Calculations on Al2PSb (P-4m2) with PET-OMAD-S (machine-learned potential) yield a lowest zone-center optical phonon frequency (negative if imaginary) of 92.09 cm^-1, an average linear thermal expansion coefficient at 300 K of 5.702 ppm/K, a Grüneisen γ(300 K) of 0.741, a Cp (300 K) of 87.96 J/(mol K) and a standard entropy at 298.15 K of 111.08 J/(mol K).
Calculations on blue gold (In2Au) (at 4 GPa) with PET-OMAD-S (machine-learned potential) yield a lowest zone-center optical phonon frequency (negative if imaginary) of 130.5 cm^-1, an average linear thermal expansion coefficient at 300 K of 17.79 ppm/K, a Grüneisen γ(300 K) of 2.645, a Cp (300 K) of 76.08 J/(mol K) and a standard entropy at 298.15 K of 133.59 J/(mol K).
With GGA-PBEsol, we obtain for L12-ordered Au3Cu a lowest zone-center optical phonon frequency (negative if imaginary) of 88.03 cm^-1, an average linear thermal expansion coefficient at 300 K of 14.46 ppm/K, a Grüneisen γ(300 K) of 2.922, a Cp (300 K) of 101.88 J/(mol K) and a standard entropy at 298.15 K of 177.36 J/(mol K).
With GGA-PBEsol, we obtain for antiperovskite AlSc3C a lowest zone-center optical phonon frequency (negative if imaginary) of 186.2 cm^-1, an average linear thermal expansion coefficient at 300 K of 7.334 ppm/K, a Grüneisen γ(300 K) of 1.170, a Cp (300 K) of 108.55 J/(mol K) and a standard entropy at 298.15 K of 116.65 J/(mol K).
With GGA-PBEsol, we obtain for cubic SrF2 (Fm-3m) (at 12 GPa) a lowest zone-center optical phonon frequency (negative if imaginary) of 285.0 cm^-1, an average linear thermal expansion coefficient at 300 K of 9.121 ppm/K, a Grüneisen γ(300 K) of 1.344, a Cp (300 K) of 65.70 J/(mol K) and a standard entropy at 298.15 K of 70.20 J/(mol K). In the lab, SrF2 (CaF2 structure, Fm-3m) at ambient pressure shows a Grüneisen parameter of 1.62 (thermodynamic). In the lab, SrF2 (Fm-3m) at ambient pressure shows a heat capacity of 69.99 J/(mol K) (298.15 K, evaluated compilation) and a standard entropy of 19.6 cal/(mol K) (single crystal, 298 K). In the lab, SrF2 (fluorite, Fm-3m) at ambient pressure shows a linear thermal expansion coefficient of 18.4 10⁻⁶/K (300 K).
Calculations on AlB2-type TaB2 with PET-OMAD-S (machine-learned potential) yield a lowest zone-center optical phonon frequency (negative if imaginary) of 388.9 cm^-1, an average linear thermal expansion coefficient at 300 K of 8.436 ppm/K, a Grüneisen γ(300 K) of 2.193, a Cp (300 K) of 51.12 J/(mol K) and a standard entropy at 298.15 K of 48.66 J/(mol K). In the lab, it shows a linear thermal expansion coefficient of 8.4 10⁻⁶/K (293 to 1923 K), a heat capacity of 11.5 cal/(mol K) and a standard entropy of 44.4 J/(mol K) (298 K).
Calculations on Rh3YC (Pm-3m) with PET-OMAD-S (machine-learned potential) yield a lowest zone-center optical phonon frequency (negative if imaginary) of 133.0 cm^-1, an average linear thermal expansion coefficient at 300 K of 8.447 ppm/K, a Grüneisen γ(300 K) of 1.965, a Cp (300 K) of 112.75 J/(mol K) and a standard entropy at 298.15 K of 150.15 J/(mol K).
Calculations on β-PbF2 (at 10 GPa) with GGA-PBEsol yield a lowest zone-center optical phonon frequency (negative if imaginary) of 167.5 cm^-1, an average linear thermal expansion coefficient at 300 K of 9.945 ppm/K, a Grüneisen γ(300 K) of 1.463, a Cp (300 K) of 70.02 J/(mol K) and a standard entropy at 298.15 K of 97.59 J/(mol K). In experiments on PbF2 (beta, Fm-3m) at ambient pressure, the heat capacity is 74.27 J/(mol K) (298.15 K) and the standard entropy is 114.43 J/(mol K). In experiments on PbF2 (cubic, Fm-3m) at ambient pressure, the linear thermal expansion coefficient is 29 10⁻⁶/K (single crystal). In experiments on PbF2 (fluorite, Fm-3m) at ambient pressure, the Grüneisen parameter is 2.08 (thermal expansion data).
With GGA-PBEsol, we obtain for hexagonal close-packed Os a lowest zone-center optical phonon frequency (negative if imaginary) of 167.6 cm^-1, an average linear thermal expansion coefficient at 300 K of 4.717 ppm/K, a linear thermal expansivity normal to the c-axis at 300 K of 4.233 ppm/K, a linear thermal expansion coefficient parallel to the c axis at 300 K of 5.684 ppm/K, a Grüneisen γ(300 K) of 2.190 and a Cp (300 K) of 24.23 J/(mol K). Experiment gives Os (P63/mmc) a linear thermal expansion coefficient of 5 10⁻⁶/K (273 to 373 K), a linear thermal expansion coefficient of 4.9 10⁻⁶/K (hcp, in the basal plane), a linear thermal expansion coefficient of 5.9 10⁻⁶/K (along c, 293 K), a Grüneisen parameter of 2.1 (295 K, Grüneisen's first rule) and a heat capacity of 24.7 J/(mol K) (hexagonal, 298 K).
With GGA-PBEsol, we obtain for CaAl2Si2-type Cd2BaAs2 a lowest zone-center optical phonon frequency (negative if imaginary) of 54.87 cm^-1, an average linear thermal expansion coefficient at 300 K of 14.30 ppm/K, a linear thermal expansivity normal to the c-axis at 300 K of 12.05 ppm/K, a linear thermal expansion coefficient parallel to the c axis at 300 K of 18.80 ppm/K, a Grüneisen γ(300 K) of 1.463 and a Cp (300 K) of 123.55 J/(mol K).
With GGA-PBEsol, we obtain for A15 AuZr3 a lowest zone-center optical phonon frequency (negative if imaginary) of 88.88 cm^-1, an average linear thermal expansion coefficient at 300 K of 8.743 ppm/K, a Grüneisen γ(300 K) of 1.672, a Cp (300 K) of 100.28 J/(mol K) and a standard entropy at 298.15 K of 156.68 J/(mol K).
Calculations on NiMgP (F-43m) with GGA-PBEsol yield a lowest zone-center optical phonon frequency (negative if imaginary) of 217.9 cm^-1, an average linear thermal expansion coefficient at 300 K of 16.39 ppm/K, a Grüneisen γ(300 K) of 2.180, a Cp (300 K) of 70.08 J/(mol K) and a standard entropy at 298.15 K of 81.06 J/(mol K).
With PET-OMAD-S (machine-learned potential), we obtain for Nb3Sb (Pm-3n) a lowest zone-center optical phonon frequency (negative if imaginary) of 108.0 cm^-1, an average linear thermal expansion coefficient at 300 K of 8.023 ppm/K, a Grüneisen γ(300 K) of 1.825, a Cp (300 K) of 95.96 J/(mol K) and a standard entropy at 298.15 K of 131.64 J/(mol K). Experimentally, Nb0.75Sb0.25 (alloy, Pm-3n) has a heat capacity of 24.45 J/(mol K) (300 K, heat-pulse calorimetry).
Calculations on hexagonal La2O2S (at 16 GPa) with GGA-PBEsol yield a lowest zone-center optical phonon frequency (negative if imaginary) of 123.5 cm^-1, an average linear thermal expansion coefficient at 300 K of 4.516 ppm/K, a Grüneisen γ(300 K) of 1.149, a Cp (300 K) of 106.10 J/(mol K) and a standard entropy at 298.15 K of 115.35 J/(mol K). In experiments on La2O2S (hexagonal, P-3m1) at ambient pressure, the linear thermal expansion coefficient is 3 10⁻⁶/K (single crystal, in the basal plane).
With GGA-PBEsol, we obtain for zircon-type VYO4 a lowest zone-center optical phonon frequency (negative if imaginary) of 87.89 cm^-1, an average linear thermal expansion coefficient at 300 K of 3.831 ppm/K, a Grüneisen γ(300 K) of 0.667, a Cp (300 K) of 111.78 J/(mol K) and a standard entropy at 298.15 K of 115.56 J/(mol K). Measurements on it find a linear thermal expansion coefficient of 7.3 10⁻⁶/K and a heat capacity of 104 J/(mol K) (single crystal, 300 K).
Calculations on MgCu2-type V2Zr with GGA-PBEsol yield a lowest zone-center optical phonon frequency (negative if imaginary) of 129.8 cm^-1, an average linear thermal expansion coefficient at 300 K of 12.37 ppm/K, a Grüneisen γ(300 K) of 2.161, a Cp (300 K) of 76.62 J/(mol K) and a standard entropy at 298.15 K of 107.10 J/(mol K).